[DFT (r2SCAN)] Nb3SnS6 (P63/mcm, #193): cell volume per atom = 21.3 Å³/atom
[DFT (LDA)] B4PAsSb2 (I-42m, #121), (001) in-plane biaxial strain of +3%: cell volume per atom = 15.5 Å³/atom
[DFT (r2SCAN)] PaNpPu2S4 (P2/m): cell volume per atom = 22.0 Å³/atom
[DFT-PBEsol] rock-salt GaTe (Fm-3m): cell volume per atom = 24.4 Å³/atom; vs measured: GaTe (C2/m): volume = 29.94 Å³/atom (diffraction)
[DFT (r2SCAN)] GeIrS (P21/c, #14): cell volume per atom = 16.6 Å³/atom
[hybrid DFT (HSE06)] CsBi2F7 (Cmmm), +1.5% uniaxial strain along [001]: cell volume per atom = 20.1 Å³/atom
[optB88-vdW] Pb2SrO2I2 (C2/m, #12), (001) in-plane biaxial strain of +3%: cell volume per atom = 31.1 Å³/atom
[DFT (r2SCAN)] LuTa0.75Nb0.25O4 (C2/c, #15), substitutionally disordered alloy: cell volume per atom = 11.8 Å³/atom
[DFT-PBEsol] AlIn5N6 (P31m, #157): cell volume per atom = 14.5 Å³/atom
[DFT (r2SCAN)] Al3Ni2Ir3Ti2 (P4mm, #99): cell volume per atom = 13.4 Å³/atom
[DFT (r2SCAN)] Cu2KSeS (I4mm, #107): cell volume per atom = 20.2 Å³/atom
[PET-OMat-S (machine-learned potential)] ZnCd3MgTe5 (R3m, #160): cell volume per atom = 34.6 Å³/atom